Simulation summary

r2SCAN gives Rh₂La₂Ca (P4/mbm, no. 127) an electric field gradient Vzz at Ca of 2.90 ×10²¹ V/m², an EFG asymmetry parameter η at the Ca site of 0.00, an absolute value of eQV_zz/h at the calcium nucleus of 2.86 MHz, a maximum calcium nuclear quadrupole resonance (NQR) frequency of 0.612 MHz, an electric field gradient Vzz at La of 3.93 ×10²¹ V/m² and an EFG asymmetry parameter η at the La site of 0.84.
r2SCAN predicts that a neutral Hf-on-In antisite in Hf2InN (P63/mmc) (32-atom cell) has a density of electronic states g(E) within roughly 0.4 eV on either side of the Fermi level of 0.402 states/eV per atom.
HSE06 gives Co₂LiIO₆ (R3, no. 146) (+0.75% biaxial strain in the (10-10) plane) a calculated minimum direct energy gap of 2.324 eV, an energy relative to the unstrained structure of 0.759 meV atom⁻¹ and a mean in-plane stress σ∥ (positive = tensile) of 1.876 GPa.
PBE+D3 predicts that Ni₂B (I4/mcm, no. 140) has a volume per atom of 8.5 Å³ per atom. When it is measured, the volume is 8.82 Å³/atom (diffraction).
r2SCAN gives NaYSiS4 (P21) (at 300 K) an intragranular κ_lat along the a axis (grain size 100 nm) of 0.91 W/m-K, a lattice contribution to the thermal conductivity along b within one grain of size 100 nm of 0.76 W/m-K and an intragrain lattice thermal conductivity along c for a grain size of 100 nm of 0.42 W/m-K.
PBEsol predicts that ZrHfMg (P2₁/m, no. 11) (2 + 2 superlattice) has a bulk modulus B of 76 GPa.
r2SCAN gives a substitutional phosphorus impurity at the boron site in W₃B₂ (P4/mbm, no. 127) (1 in 12) a unit-cell parameter a of 6.071 Å, a c-axis lattice parameter of 3.172 Å, a mean nearest-neighbor distance dNN of the dopant site of 2.204 Å and a change in average atomic volume of 1.842 %.
the study of a defect (r2SCAN+rVV10, against HSE06's band edges) gives a cobalt interstitial in In₄HgAs₄Se (R3m, no. 160) a defect formation energy at mid-gap under the most favorable growth conditions of 2.32 eV and an interstitial E_f at EF = Eg/2 (elemental chemical potential) of 1.10 eV.
r2SCAN gives SnMg₂Y₃ (P3̄m1, no. 164) a volume per atom of 26.7 Å³ per atom.
HSE06 with spin–orbit coupling predicts that electrons in Ca2TiO4 (I4/mmm) has a Seebeck coefficient S at T = 900 K and doping concentration 1e+18 cm⁻³ of -636 μV/K, a Seebeck coefficient S at T = 900 K and doping concentration 1e+19 cm⁻³ of -438 μV/K, a Seebeck coefficient S at T = 900 K and doping concentration 1e+20 cm⁻³ of -240 μV/K and a Seebeck coefficient S at T = 900 K and doping concentration 1e+21 cm⁻³ of -62 μV/K.
r2SCAN predicts that Ga₇Co₃ (Im3̄m, no. 229) has a per-atom electron population of the occupied Co(3d) states of 8.0, an occupied Co 3d band centre relative to EF of -1.72 eV, a per-atom electron population of the occupied Ga(4s) states of 1.1, an occupied Ga 4s band centre relative to EF of -6.09 eV, a per-atom electron population of the occupied Ga(4p) states of 2.0 and an occupied Ga 4p band centre relative to EF of -3.77 eV.
r2SCAN gives ScCu₃ (I4/mmm, no. 139) a ρ of 7.049 g/cm^3, an average nearest-neighbour interatomic distance of 2.675 Å, a unit-cell parameter a of 3.886 Å, a c-axis lattice parameter of 7.352 Å and a ⟨dNN⟩ (Sc site, 12-fold coordination) of 2.699 Å.